According to MACE-MPA-0+D3(BJ) (machine-learned potential), the Hf-Zr-Pt-Bi compound HfZr2Pt4Bi4 [No. 39] has a mean atomic volume of 24.4 Å³ per atom. At the r2SCAN+rVV10 level, the potassium lanthanum yttrium selenide K3LaY2Se6 [No. 12] shows a mean atomic volume of 29.6 Å³ per atom. At the r2SCAN+rVV10 level, the lanthanum gallium selenide LaGaSe2 [No. 26] shows a mean atomic volume of 24.7 Å³ per atom. According to DFT (LDA), Ni4PdCoPt2Si4 [No. 107] has a mean atomic volume of 11.9 Å³ per atom. At the SevenNet-0+D3(BJ) (machine-learned potential) level, the barium hafnium nitride BaHfN2 [No. 122] shows a mean atomic volume of 19.3 Å³ per atom. At the rev-vdW-DF2 level, the Zr-Nb compound ZrNb [No. 129] shows a mean atomic volume of 20.2 Å³ per atom. At the DFT-PBEsol level, the terbium silver telluride TbAgTe2 [No. 113] shows a mean atomic volume of 28.5 Å³ per atom. At the BEEF-vdW level, MnFeCo2Ni8 [Fmm2] shows a mean atomic volume of 11.3 Å³ per atom. At the r2SCAN+U level, the copper molybdenum oxide CuMoO4 [No. 109] shows a mean atomic volume of 10.9 Å³ per atom. As measured, CuMoO4 (P-1) has a volume of 12.68 Å³/atom (diffraction). At the DFT-HSE06 level, the nickel germanide Ni2Ge [No. 194] ((0001) plane strained biaxially by +2%) shows a mean atomic volume of 11.7 Å³ per atom. At the DFT-r2SCAN level, ErCuSb2 [P4/nmm] shows a mean atomic volume of 22.3 Å³ per atom. At the DFT-r2SCAN level, the calcium zinc oxide CaZn7O12 [No. 204] ((001) plane strained biaxially by +1%) shows a mean atomic volume of 10.3 Å³ per atom. At the rigid-ion Morse (force field) level, the barium zirconium tin oxide Ba4ZrSnO8 [No. 65] shows a mean atomic volume of 16.7 Å³ per atom. According to DFT-HSE06, Ti3Mo3C4N2 [P4mm] has a mean atomic volume of 9.9 Å³ per atom. According to DFT-r2SCAN, Sr2AgAu3In4 [P-4m2] has a mean atomic volume of 25.0 Å³ per atom. According to r2SCAN+D4, the bismuth zirconium telluride BiZr4Te3 [No. 59] has a mean atomic volume of 26.1 Å³ per atom. At the DFT-r2SCAN level, IrRh2Co2Ca2B4 [No. 69] shows a mean atomic volume of 12.9 Å³ per atom. At the r2SCAN+SOC level, Ti4Al3 [P6/mmm] shows a mean atomic volume of 16.2 Å³ per atom. According to DFT-r2SCAN, the Sr-Ca-Mg compound SrCa2Mg3 [No. 123] has a mean atomic volume of 33.2 Å³ per atom. At the optPBE-vdW level, BiMg2KNaSb [No. 39] shows a mean atomic volume of 31.1 Å³ per atom. According to DFT-r2SCAN, the Rh-Pd-Zn compound Rh5Pd2Zn [No. 139] has a mean atomic volume of 14.0 Å³ per atom. According to DFT-r2SCAN, the calcium nickel gold arsenide CaNiAu5As3 [No. 1] has a mean atomic volume of 18.9 Å³ per atom. At the DFT-r2SCAN level, the Hf-Cu compound HfCu3 [No. 221] shows a mean atomic volume of 14.4 Å³ per atom. According to r2SCAN+U, Cr2RhPuO8 [Cmmm] has a mean atomic volume of 11.0 Å³ per atom. At the vdW-DF3-opt2 level, Ga4N2PAs [No. 111] shows a mean atomic volume of 16.2 Å³ per atom. At the CHGNet 0.3.0 (machine-learned potential) level, the cesium beryllium arsenide CsBe4As3 [No. 123] shows a mean atomic volume of 18.7 Å³ per atom. According to DFT-PBEsol, ScNi4Au [F-43m] has a mean atomic volume of 12.7 Å³ per atom. According to PET-MAD-S 1.6 (machine-learned potential), antiferrodistortive TiSrO3 has a mean atomic volume of 11.9 Å³ per atom. When TiSrO3 (I4/mcm) is measured, the volume is 11.84 Å³/atom (diffraction). At the DFT-r2SCAN level, Ti2AlC MAX phase [P63/mmc] shows a mean atomic volume of 13.9 Å³ per atom. At the DFT-r2SCAN level, Sn2Zn2P3Sb [No. 1] shows a mean atomic volume of 24.6 Å³ per atom. According to DFT-r2SCAN, Sc6AgTe2 [P-62m] has a mean atomic volume of 22.6 Å³ per atom. As measured, Sc6AgTe2 (Pnma) has a volume of 23.34 Å³/atom (diffraction). According to DFT-r2SCAN, the strontium aluminum nitride Sr3Al2N4 [No. 52] has a mean atomic volume of 15.7 Å³ per atom.